Computed values

We ran r2SCAN+rVV10 with independent particles and HSE06's gap, where absorption reaches 1 per μm on CsAuBrCl2 [I4/mmm] (remark: by direct transitions alone, 0.05 eV above the indirect gap) and found that its photon energy at which absorption reaches 1 per μm is 1.14 eV.
When Na₄EuSi₂Te₆ [C2/m] is calculated with PBE, the computed least direct gap is 0.16 eV.
We ran r2SCAN on rocksalt lead selenide [Fm-3m] (under biaxial strain of -1.6% in the (001) plane) and found that its hole mass (harmonic mean over directions) is 0.121 m_e, its energy relative to the unstrained cell is 7.066 meV/atom and its mean in-plane stress, positive in tension is -2.464 GPa. As measured, unstrained PbSe (Fm-3m) has a hole mass of 0.34 m_e (weighted average).
When double perovskite strontium aluminum niobate is calculated with r2SCAN, the density is 5.50 g/cm³, the energy above competing phases is -48 meV/atom and the cohesive energy is 6.36 eV/atom.
We ran r2SCAN with independent particles and HSE06's gap, at 589 nm on BCN [Amm2] (gap: HSE06, wavelength: 589, thickness: 500) and found that its birefringence at 589 nm is 1.128.
When Rb₂LuInF₆ [R-3] is calculated with r2SCAN+rVV10, the density is 4.87 g/cm³, the energy above competing phases is 105 meV/atom and the cohesive energy is 4.71 eV/atom.
We ran HSE06 on RbNaO [P4/nmm] and found that its computed band gap is 3.61 eV.
We ran WC on C [Fd-3m] (-1.6% biaxial strain in the (001) plane) and found that its volume is 5.6 Å³/atom. When unstrained C (Fd-3m) is measured, the volume is 5.67 Å³/atom (313 K, diffraction).
We ran PBE on Nb₂IrB₂ [Cmmm] and found that its computed band gap is 0.00 eV.
We ran r2SCAN+rVV10 on KNbSe₃ [Cmc2₁] and found that its density is 4.50 g/cm³, its cohesive energy is 4.25 eV/atom and its states at Fermi level is 0.102 per eV per atom.
When calcium thiosilicate (Ca₂SiS₄) [Ama2] is calculated with r2SCAN, the density is 2.47 g/cm³, the energy above competing phases is 38 meV/atom and the cohesive energy is 4.68 eV/atom.
When SrPdH2 [P4/mbm] is calculated with phonons alone in r2SCAN, at 300 K, the mean free path of electrons at 300 K in r2SCAN is 18.2 nm.
When K2Si4O9 [P-3] is calculated with r2SCAN, the volume is 16.1 Å³/atom. As measured, K2Si4O9 (P63/m) has a volume of 12.00 Å³/atom (diffraction).
When Tl₂MgF₄ [I4/mmm] is calculated with r2SCAN, the density is 7.42 g/cm³, the energy above competing phases is -8 meV/atom and the cohesive energy is 4.07 eV/atom.
We ran SCAN on TaAs [I41md] (remark: doubtful: it includes the strain energy of another functional's geometry) and found that its energy of formation is -0.57 eV/atom.
We ran PBE on gallium arsenide (GaAs) (under biaxial strain of -1.5% in the (111) plane) and found that its computed smallest direct gap is 0.245 eV. Experimentally, unstrained GaAs (F-43m) has a band gap of 1.43 eV (bulk).
When In₂Al₂As₃P [Pm] is calculated with r2SCAN, the bulk modulus is 69 GPa.
We ran r2SCAN+U on MnInO3 [P63/mmc] and found that its density is 6.22 g/cm³ and its energy above competing phases is 4 meV/atom.
We ran vdW-DF on L12 Pd₃Pb and found that its computed band gap is 0.00 eV.
We ran r2SCAN on La2MgAl [Fm-3m] and found that its volume is 29.2 Å³/atom.
We ran r2SCAN on SrCm₂HfO₆ [P2₁] and found that its energy of formation is -3.52 eV/atom.
We ran r2SCAN on the (210) Sn₄P₃S surface [Pm-3m] and found that its surface energy is 0.45 J/m2.
We ran PBE on cobalt aluminide (CoAl) [P4/mmm] (in the unit cell of TiAl) and found that its Drude plasma energy (along c) is 5.865 eV, its resistivity times mean free path, ρλ (mean over directions) is 8.218 10⁻¹⁶ Ω m², its resistivity times mean free path, ρλ (in the basal plane) is 9.236 10⁻¹⁶ Ω m² and its resistivity times mean free path, ρλ (along c) is 6.732 10⁻¹⁶ Ω m².
When LiCoF4 [Cmmm] (no spin) is calculated with r2SCAN+U, the density is 3.95 g/cm³.
When BaCuScS₃ [Cmcm] is calculated with HSE06, the computed least direct gap is 2.04 eV, the density is 4.43 g/cm³ and the energy above competing phases is -60 meV/atom. In the lab, it shows an optical gap of 2.06 eV (at an unstated temperature, by diffuse reflectance, on a powder).
When Ti₂Sn [P6₃/mmc] is calculated with LDA (remark: doubtful), the density of states within about 0.2 eV of the Fermi level is 0.636 states/eV per atom.
When InMo6S8 [R-3] is calculated with r2SCAN, the density is 5.65 g/cm³, the energy above competing phases is 13 meV/atom, the cohesive energy is 4.76 eV/atom and the states at Fermi level is 0.48 per eV per atom.
When NaCa3SbO6 [R-3c] (element: Sb) is calculated with r2SCAN, harmonic, the lowest optical phonon at Γ (negative if imaginary) by r2SCAN is 121 cm⁻¹, the highest phonon at Γ without the LO shift by r2SCAN is 680 cm⁻¹, the lowest phonon among the waves that double the cell (negative if imaginary) by r2SCAN is 79 cm⁻¹, the most imaginary phonon (negative, or 0 if there is none) by r2SCAN is 0 cm⁻¹, the top of the phonon spectrum by r2SCAN is 688 cm⁻¹ and the mean phonon frequency by r2SCAN is 322 cm⁻¹.
We ran r2SCAN on Ti₄CN₃ [P4/mmm] (remark: without LO-TO splitting) and found that its top optical phonon is 633 cm-1.
When B₃NP₂ [Imm2] is calculated with PBEsol, the hole mass (harmonic mean over directions) is 0.282 m_e, the shear modulus (Hill average) is 190.1 GPa, the Young's modulus (Hill average) is 436.8 GPa, the Poisson's ratio (Hill average) is 0.149 and the Vickers hardness (empirical estimate) is 28.70 GPa.
We ran r2SCAN on GdNi₂Ge₂ [I4/mmm] and found that its density is 8.65 g/cm³, its cohesive energy is 4.91 eV/atom and its states at Fermi level is 0.66 per eV per atom.
When Pt₆In₂B [Fm-3m] is calculated with PBEsol, the net moment is 0.00 μB/atom.